## NaCe₂N₃ (Immm, No. 71)
DFT (r2SCAN) results
remark: without LO-TO splitting
highest-frequency Γ mode without LO–TO splitting: 501 1/cm

## rock-salt TaC (Fm-3m, No. 225)
DFT (PBE) results
cell volume per atom: 11.2 Å^3/atom
experimental value: volume 11.04 Å³/atom (diffraction)